DFT results

| Formula | Space group | System | Functional | Remark | Result | measured |
|---|---|---|---|---|---|---|
| Sc4Pd2CuAl | R-3m | - | r2SCAN | - | electronic density of states at the Fermi level N(EF) 0.55 per eV per atom | - |
| monoclinic ZrO₂ | - | - | r2SCAN | - | a-axis CTE at 300 K 5.7 ppm/K; αb (300 K) 1.9 ppm/K; linear thermal expansion coefficient along the c axis at 300 K 9.7 ppm/K | linear thermal expansion coefficient = 7.7 10⁻⁶/K (monoclinic), linear thermal expansion coefficient = 7.07 10⁻⁶/K (295 K, compiled room-temperature measurements) |
| Ca2Rh3Ni | R-3m | - | r2SCAN | - | mean density of states in a window of roughly ±0.4 eV centred on EF 0.858 states/eV per atom | - |
| La5NSe4 | I4/mmm | - | r2SCAN+rVV10 | - | average Bader charge of La 1.54 e; average Bader charge of N -1.85 e; average Bader charge of Se -1.47 e | - |
| Ba2Mg3Zn2 | C2/m | - | r2SCAN | - | Vzz(Ba) -11.2 ×10²¹ V/m²; electric field gradient asymmetry η at the barium nucleus 0.91; Ba quadrupolar coupling constant CQ (absolute value) 63.7 MHz; max. NQR freq. (Ba) 36.0 MHz; Vzz(Zn) 2.24 ×10²¹ V/m²; electric field gradient asymmetry η at the zinc nucleus 0.32 | - |
| Ti-Ni-Sn compound Ti₂Ni₂Sn | P4/mbm, No. 127 | - | r2SCAN | - | shear elastic modulus 72.3 GPa; Young's modulus (Y) 188 GPa; ν 0.30; crystallographic density Dx 7.48 g cm⁻³; bulk modulus under hydrostatic loading 157 GPa; A^U 0.13 | - |
| indium vanadium telluride (In₂VTe₄) | P-3m1, No. 164 | - | r2SCAN+rVV10 | - | theoretical minimum direct band gap 0.81 eV; theoretical E_gap with SO coupling 0.52 eV | - |
| lithium phosphide (LiP) | P2₁2₁2₁, No. 19 | - | r2SCAN | - | r2SCAN gap without SOC 1.26 eV | - |
| tin bismuth antimonide (Sn₄Bi₂Sb) | R-3m, No. 166 | - | r2SCAN+rVV10 | - | formation energy per atom 0.05 eV per atom | - |
| barium strontium lead chloride (BaSrPbCl₆) | P-31c, No. 163 | - | r2SCAN+rVV10 | - | Vzz(Ba) 3.40 ×10²¹ V/m²; electric field gradient asymmetry η at the barium nucleus 0.00; Ba quadrupolar coupling constant CQ (absolute value) 19.4 MHz; max. NQR freq. (Ba) 9.70 MHz; Vzz(Sr) 1.71 ×10²¹ V/m²; electric field gradient asymmetry η at the strontium nucleus 0.00 | - |
| thallium nickel cobalt fluoride (Tl₂NiCo₃F₁₂) | C2/m, No. 12 | - | r2SCAN+U | - | spontaneous magnetization 0.13 T | - |
| Bi₃O₃S | R-3, No. 148 | - | r2SCAN | - | volume per atom 20.2 Å³ per atom | - |
| Hf₂BC | Cmcm, No. 63 | neutral vacancy on the B sublattice, B-rich limit | r2SCAN | - | energy of formation 2.72 eV | - |
| Sr₃MgI₆Br₂ | C2/m, No. 12 | - | r2SCAN+rVV10 | - | E_hull 69 meV per atom; cohesive energy (E_coh) 3.44 eV per atom; crystallographic density Dx 4.10 g cm⁻³; spin-orbit-corrected formation energy per atom -1.815 eV per atom | - |
| KTl2In3Te2Se4 | I4/mcm | - | r2SCAN+rVV10 | - | crystallographic density Dx 6.35 g cm⁻³; formation energy with respect to competing phases 8 meV per atom; cohesive energy (E_coh) 3.18 eV per atom | - |
| Sc5HfRu6 | Immm | - | r2SCAN | - | plasma energy 6.31 eV; Fermi-surface rms average of vF 6.27 ×10⁵ m/s; bulk resistivity × electron mean free path 8.49 ×10⁻¹⁶ Ω m²; minimum plasma frequency 6.02 eV; max. plasma freq. 6.83 eV; electrical resistivity times electron mean free path (ρ·λ) for transport along the best axis 7.40 ×10⁻¹⁶ Ω m² | - |
| zinc cobalt sulfide (ZnCo₃S₄) | P3m1, No. 156 | - | r2SCAN | - | crystallographic density Dx 4.15 g cm⁻³; formation energy with respect to competing phases 32 meV per atom; cohesive energy (E_coh) 4.03 eV per atom | - |
| orthorhombic InS | - | - | perturbation theory (r2SCAN) | - | electronic relative permittivity εel provided to AMSET 8.5 | - |
| Bi3ScO6 | R-3 | F on O's site, site 18f at 0.02 0.17 0.88, in the growth that favours it most | r2SCAN with HSE06 band edges | further charges may be stable | energy of defect formation with the Fermi level at the gap centre 0.05 eV | - |
| MAX-phase Ti₂CGe | - | biaxially strained by +1.5% in the (10-10) plane | PBEsol | - | volume per atom 13.3 Å³ per atom | - |
| Mg₂B₂O₅ | P-1, No. 2 | holes | HSE06 + SOC | - | 300 K Seebeck coefficient when doped to 1e+18 carriers per cubic centimeter 738 uV/K; 300 K Seebeck coefficient when doped to 1e+19 carriers per cubic centimeter 539 uV/K; 300 K Seebeck coefficient when doped to 1e+20 carriers per cubic centimeter 341 uV/K; 300 K Seebeck coefficient when doped to 1e+21 carriers per cubic centimeter 149 uV/K | - |
| CaAgF4 | I41/a | - | r2SCAN | - | average Bader charge of Ag 1.24 e; average Bader charge of Ca 1.70 e; average Bader charge of F -0.74 e | - |
| NbAs(001) (I4₁md) grown on TaSi₂(0001) (P6₄22) | - | - | r2SCAN+rVV10 | - | shortest interatomic distance across the interface 2.58 Å | - |
| Ca₃BeN₂O | P4/mmm, No. 123 | - | LDA | doubtful | me* 0.62 m_0 | - |